We ran r2SCAN on Nb12AuGa3 (space group Pmmm) and found that its energy above the convex hull is 37 meV per atom, its E_coh per atom is 5.78 eV/atom, its total DOS at the Fermi energy is 1.39 per eV per atom, its unenhanced Sommerfeld coefficient γ is 52.5 mJ/(mol K²), its calculated density is 9.10 g/cm^3 and its E_form (SOC) is -0.223 eV/atom.
We ran r2SCAN on Ta2V4In3C3 (space group C2/c) and found that its energy above the convex hull is 29 meV per atom, its E_coh per atom is 5.82 eV/atom, its total DOS at the Fermi energy is 0.52 per eV per atom, its unenhanced Sommerfeld coefficient γ is 14.6 mJ/(mol K²), its calculated density is 9.27 g/cm^3 and its E_form (SOC) is -0.439 eV/atom.
When Ni3Al:Zn,Pb (3 Zn_Ni per 15 Ni sites, 1 Pb_Al per 5 Al sites) is calculated with r2SCAN (remark: it fails the test of stability), the relative formation volume ΔVf/V_elements is -10.33 %, the ΔfH is -0.3113 eV/atom and the energy with respect to the most stable combination of other phases is 0.0812 eV/atom.
We ran r2SCAN on La2YCu6 (space group P6/mmm) and found that its energy above the convex hull is 15 meV per atom, its E_coh per atom is 4.12 eV/atom, its total DOS at the Fermi energy is 0.62 per eV per atom, its unenhanced Sommerfeld coefficient γ is 13.14 mJ/(mol K²) and its calculated density is 6.98 g/cm^3.
Experiment gives unstrained PdCoO2 (R-3m) a Sommerfeld coefficient of 1.28 mJ/(mol K²). When PdCoO2 delafossite (+1.2% shear deformation between [11-20] and [1-100]) is calculated with PBEsol+DMFT, the Sommerfeld coefficient γ is 1.412 mJ/(mol K²).
When CoPt2Zn (space group P4mm) (lattice fixed to that of CoNi2Zn) is calculated with PBEsol+DMFT, the Sommerfeld coefficient γ is 22.472 mJ/(mol K²).
We ran r2SCAN on La6SbO12 (space group R-3) and found that its phonon entropy at 50 K is 38 J/(mol K), its phonon entropy at 100 K is 135 J/(mol K), its phonon entropy at 200 K is 327 J/(mol K), its phonon entropy at 298 K is 479 J/(mol K), its phonon entropy at 600 K is 781 J/(mol K) and its phonon entropy at 1000 K is 1018 J/(mol K).
We ran PBEsol+DMFT on a (11-20)-oriented TiS surface (space group P6_3/mmc) (4.8 Å thick film) and found that its Sommerfeld coefficient γ is 7.482 mJ/(mol K²).
We ran PBEsol on Al4PAs2Sb (space group P-42m) and found that its frequency of the lowest Γ-point optical mode (negative values denote imaginary frequencies) is 79.63 1/cm, its directionally averaged linear coefficient of thermal expansion (CTE) at 300 K is 3.317 10⁻⁶/K, its mode-averaged Grüneisen parameter at T = 300 K is 0.450, its heat capacity at constant pressure (300 K) is 176.16 J/(mol K) and its entropy at 298.15 K is 222.72 J/(mol K).
When La3P2 (space group P-3m1) is calculated with r²SCAN+rVV10, the energy above the convex hull is 47 meV per atom, the E_coh per atom is 5.37 eV/atom, the total DOS at the Fermi energy is 0.49 per eV per atom, the unenhanced Sommerfeld coefficient γ is 5.80 mJ/(mol K²) and the calculated density is 5.00 g/cm^3.
We ran PBEsol+DMFT on VCo6Ge (space group P4/mmm) (biaxially strained by -1% in the (001) plane) and found that its Sommerfeld coefficient γ is 55.720 mJ/(mol K²).
We ran r2SCAN on Sc8PtSn2 (space group C2/m) and found that its energy above the convex hull is 108 meV per atom, its E_coh per atom is 4.59 eV/atom, its total DOS at the Fermi energy is 0.66 per eV per atom, its unenhanced Sommerfeld coefficient γ is 17.3 mJ/(mol K²), its calculated density is 5.18 g/cm^3 and its E_form (SOC) is -0.549 eV/atom.